1. melilite-type K₂CoV₂O₇, evaluated at temperature T = 300 K: r2SCAN+U cutoff frequency for 50% of the phonon heat transport in 100 nm grains 47 cm⁻¹
2. monoclinic Sn₄SbAsSe₂ (P2/m): r2SCAN+rVV10 real dielectric function ε_1(633 nm) -18, ε_2 at 633 nm 40
3. monoclinic copper gallium sulfide CuGa₅S₈ (C2): r2SCAN meta-GGA (remark: signs depend on the cell's orientation) electrooptic constant r12 -2.31 pm/V, electrooptic constant r32 2.30 pm/V, electrooptic constant r43 2.26 pm/V, electrooptic constant r61 -2.24 pm/V, electrooptic constant r63 -0.58 pm/V, electrooptic constant r22 -0.58 pm/V
4. triclinic chromium nickel arsenide Cr₂Ni₉As (P1̄): r2SCAN meta-GGA plasma energy 2.47 eV, RMS Fermi velocity 1.55 ×10⁵ m/s, ρλ 13.8 ×10⁻¹⁶ Ω m², ω_p,min 2.13 eV, largest intraband plasma frequency 3.00 eV, ρλ along the most favorable axis 10.1 ×10⁻¹⁶ Ω m²
5. monoclinic NH₄V(NH₃)O(PO₄) (P2₁): r2SCAN+U+rVV10 constant-volume specific heat capacity at 298 K 0.970 J/(g K)
6. orthorhombic cesium praseodymium zinc sulfide CsPrZnS₃ (Cmcm): r2SCAN+rVV10 bulk modulus 30 GPa
7. AgMg2InS4 (I-42m), Al on Mg's site, in the growth that favours it most: r2SCAN with HSE06 band edges (remark: further charges may be stable) formation energy (E_F = E_g/2) 0.15 eV
8. monoclinic ScVTe₂O₈ (P2₁/c), Te-site Sb (Sb_Te), Wyckoff site 4e at 0.21, 0.66, 0.07, growth conditions giving the lowest defect formation energy: r2SCAN+rVV10 with HSE06 band edges ΔE_f(q = +1) with the Fermi energy at the VBM -0.12 eV, ΔE_f(q = -1) with the Fermi energy at the VBM 2.89 eV
9. C15 TaV₂: HSE06 hybrid DFT DOS near E_F (about ±0.2 eV) 1.208 states/eV per atom
10. KEr2CuS4 (Cmcm): r2SCAN meta-GGA (remark: 4f levels left out) convex hull distance ΔE_hull 0.0 meV atom⁻¹, density 5.30 g/cm³
11. Na2PaTe3 (C2/m): r2SCAN+rVV10 convex hull distance ΔE_hull 0.0 meV atom⁻¹, crystal binding energy relative to isolated atoms 3.94 eV atom⁻¹, density 5.66 g/cm³
12. trigonal Eu₂H₃Cl (P3̄m1): PBEsol+U static dielectric constant ε_0 13.4
13. (1 1 0)-oriented tetragonal chromium tantalum carbide CrTaC₂ surface (P4/mmm), thickness t = 8.6 Å: r2SCAN+SOC (remark: doubtful) total magnetic moment per atom 0.58 μB per atom
14. tetragonal intermetallic Y₂Pt₉Cu (P4/mmm): r2SCAN meta-GGA 4d orbital population per Y atom (occupied states) 2.2, occupied Y 4d band centre relative to E_F -3.45 eV, 5d orbital population per Pt atom (occupied states) 9.0, occupied Pt 5d band centre relative to E_F -3.16 eV, 3d orbital population per Cu atom (occupied states) 9.8, occupied Cu 3d band centre relative to E_F -2.02 eV
15. monoclinic intermetallic TiPtCu₂ (P2₁/m): r2SCAN meta-GGA N(E_F) 0.65 per eV per atom
16. trigonal intermetallic Pd₂InGa₂ (P3̄m1): r2SCAN meta-GGA σ_abs/V for a small spherical nanoparticle in water at λ = 400–700 nm 14 μm²/μm³, σ_abs/V for a small spherical nanoparticle in water at λ = 700–1350 nm 6.7 μm²/μm³
17. orthorhombic titanium rhodium nitride Ti₄RhN₂ (Cmcm): r2SCAN meta-GGA enthalpy of formation -1.40 eV atom⁻¹
18. monoclinic cesium barium plutonium oxide Cs₃Ba₂PuO₆ (C2/m): r2SCAN+U nearest-neighbour Pu–O distance 2.17 angstrom, nearest-neighbour Ba–O distance 2.71 angstrom, nearest-neighbour Cs–O distance 2.99 angstrom
19. orthorhombic CaZnGeO₄ (Pnma): r2SCAN meta-GGA density 4.45 g/cm³, formation energy ΔE_cp relative to the most competing phases 18 meV atom⁻¹, crystal binding energy relative to isolated atoms 4.95 eV atom⁻¹
20. monoclinic scandium telluride Sc₂Te₃ (C2/m): r2SCAN with spin–orbit coupling (remark: The undoped crystal's own electrons and holes change the coefficient by 10 μV/K or more up to 10¹⁹ per cm³ at 300 K, up to 10²⁰ at 600 K and up to 10²⁰ at 900 K, and the second set's often at heavier doping and lower temperature too. Those values, of which some even have their sign reversed, hang on the overlap, and on giving electrons and holes the same relaxation time. r2SCAN can close a real gap. HSE06 gives these bands a gap of 0.22 eV) σ_3/τ (undoped, 300 K) 2.7 ×10¹⁸ per Ω m s, σ_3/τ (undoped, 600 K) 5.7 ×10¹⁸ per Ω m s, σ_3/τ (undoped, 900 K) 9.1 ×10¹⁸ per Ω m s
21. rhombohedral sodium bismuth uranium selenide NaBi₂USe₆ (R3): r2SCAN+rVV10 mean atomic volume 29.4 Å³ per atom
22. monoclinic W₃Se₅Te (Cm): r2SCAN+D3(BJ) (remark: doubtful: it includes the strain energy of another functional's geometry) enthalpy of formation -0.51 eV atom⁻¹
23. amorphous La2Si2O7, O vacancy, mean over sites, Fermi level at the valence band's top, against O2 molecules: r2SCAN meta-GGA (remark: the same calculation in HSE06 failed its lab check; a learned potential made the glass) ΔH_f of the defect, charge state +2 -0.51 eV, ΔH_f of the defect, charge state +1 3.27 eV, ΔH_f of the defect, charge state 0 5.40 eV, ΔH_f of the defect, charge state -1 9.81 eV, ΔH_f of the defect, charge state -2 14.57 eV
24. Ba3Ag8Zn3 (Immm): r2SCAN meta-GGA real dielectric function ε_1(633 nm) -11, ε_2 at 633 nm 15
25. tetragonal CuGa₂AsS₂ (I4̄m2): r2SCAN+rVV10 total magnetic moment per atom 0.00 μB per atom
26. ScBO₃ (101̄4) on a TiO₂ (100) (P4₂/mnm) substrate: r2SCAN+rVV10 work of separation W_sep 0.979 J/m^2, shortest distance across the interface 1.98 angstrom, interface dipole Δ -0.0443 eV
27. orthorhombic iron aluminum silicide Fe₃Al₂Si₄ (Cmcm): r2SCAN meta-GGA relative volume increase due to zero-point motion 0.64 % of volume, equilibrium volume at 300 K 12.31 Å³ per atom, ρ(300 K) 5.00 g/cm³, bulk modulus K_0 in the static approximation 189 GPa, 0 K bulk modulus 184 GPa, 300 K bulk modulus 181 GPa; vs measured: volume = 12.81 Å³/atom (293 K, diffraction)
28. monoclinic Tl₂In₃At₅ (C2/m): r2SCAN+rVV10 Bader partial charge averaged over Tl sites 0.51 e, Bader partial charge averaged over In sites 0.55 e, Bader partial charge averaged over At sites -0.54 e
29. tetragonal lead gold fluoride PbAu₂F₈ (I422): r2SCAN with spin–orbit coupling electronic band gap at the r2SCAN+SOC level 2.25 eV
30. orthorhombic intermetallic HfIrGa₂ (Cmcm): r2SCAN meta-GGA DOS at E_F with SOC 0.34 per eV per atom
31. monoclinic cesium potassium zirconium sulfide CsKZrS₃ (C2/c), K-site Tb (Tb_K): r2SCAN+rVV10 with HSE06 band edges (remark: further charges may be stable) zero-phonon line for hole capture in charge state +1 1.96 eV, relaxation energy for hole capture in charge state +1 0.54 eV, ⟨ħω⟩ (h⁺ capture, initial q = +1) 30 meV, lower-bound Huang-Rhys factor for capture of a hole by the defect with charge +1 17.8, classical hole capture barrier (q = +1) 0.94 eV, PL peak position for radiative hole capture by the +1 charge state 1.42 eV
32. tetragonal gallium telluride Ga₂Te₅ (I4/m), +3.38% shear deformation between [001] and [100]: optB88-vdW calculated energy band gap 0.96 eV; vs measured: Ga2Te5 (I4/m): smallest direct gap = 1.36 eV (film, optical absorption corrected for scattering)